Simulation summary

compound, symmetry, system, theory, remark, result, experiment
Sn4Cd4SeSTe6, P-1, -, PET-MAD-S 1.6 (machine-learned potential), -, volume 28.6 Å³ per atom, -
Y5PSe5, C2/m, -, r²SCAN+rVV10, -, elastic constant (C44) 29.9 GPa; elastic constant (C55) 58.4 GPa; elastic constant (C66) 32.0 GPa; elastic constant (C15) -19.4 GPa; elastic constant (C25) 2.0 GPa; elastic constant (C35) 19.1 GPa, -
SnO2, "P63/mmc, no. 194", -, HSE06 hybrid DFT, -, volume 28.4 Å³ per atom, SnO2 (P42/mnm): volume 11.91 Å³/atom (diffraction)
U2Pt2Sn, P4/mbm, -, optPBE-vdW, -, density of states within about 0.2 eV of the Fermi level 2.352 states/eV per atom; spin polarisation near the Fermi level 71.28 %; largest spin moment on one atom 1.837 μB, -
Na2GeBr3Cl, Amm2, -, GGA-PBEsol, -, formation energy -1.30 eV per atom, -
Hf2PdZn2, "P4/mbm, no. 127", -, r2SCAN meta-GGA, -, nearest neighbours (Zn–Zn) 2.46 Å; nearest neighbours (Pd–Zn) 2.62 Å; nearest neighbours (Hf–Zn) 2.69 Å, -
Pt dopant on the interfacial Ti site of the Ti5Si3(10-11)/Si(001) contact, -, 1.69×10¹⁴/cm², r2SCAN meta-GGA, another sort of site lies lower; a nearly equal site gives another shift; the contact is strongly strained; an idealized interface; this method failed its lab check, segregation energy (from the interior of Ti5Si3) -0.03 eV, -
PbCPH6Br3, "Pm, no. 6", -, r²SCAN+rVV10 shifted to the HSE06 gap, -, refractive index at long wavelengths 2.09; electronic permittivity 4.37; refractive index at 589 nm 2.26; birefringence at long wavelengths 0.075; birefringence at 589 nm 0.091; onset of direct absorption at 1 per μm 2.55 eV, -
ordered Sr0.75Ca0.25Te, "Cmmm, no. 65", -, r²SCAN+rVV10, -, mean phonon frequency (Sr) 109 cm-1; mean phonon frequency (Ca) 146 cm-1; mean phonon frequency (Te) 90 cm-1, -
Ti5N2(100), "C2/c, no. 15", "outermost layer Ti, subsurface Ti and N", r2SCAN meta-GGA, -, work function 3.58 eV, -
Cs2PdAg2, "Immm, no. 71", -, r2SCAN meta-GGA, -, shear modulus 12 GPa; Young's modulus 31 GPa, -
Ag2InGaTe4, I-42m, -, r²SCAN+rVV10, without LO-TO splitting, highest zone-center phonon 212 cm⁻¹, -
monoclinic ScAl3N4 (010) [wurtzite (11-20)]/cubic SrTiO3 (110) interface, -, -, r²SCAN+rVV10, -, work of separation 2.08 J/m²; shortest distance across 1.75 Å; interface dipole -0.128 eV, -
C12H22N4O10, "P-1, no. 2", -, r²SCAN+rVV10, -, hole mass (at 2° from b) 1.6 m_e, -
Ca2GaBi2, "Cmc21, no. 36", -, r²SCAN+rVV10, -, states at the Fermi level per eV per atom of its element (Ca 3d) 0.095; states at the Fermi level per eV per atom of its element (Ga 4s) 0.14; states at the Fermi level per eV per atom of its element (Ga 4p) 0.098; states at the Fermi level per eV per atom of its element (Bi 6s) 0.015; states at the Fermi level per eV per atom of its element (Bi 6p) 0.097, -
C12H13CuN3O8, "P-1, no. 2", -, r²SCAN+rVV10, -, field gradient Vzz (Cu) -14.1 ×10²¹ V/m²; field gradient's asymmetry (Cu) 0.13; quadrupole coupling size (Cu) 74.9 MHz; highest NQR line (Cu) 37.6 MHz, -